First electron affinity
- iridium: 1.56 eV
- platinum: 2.13 eV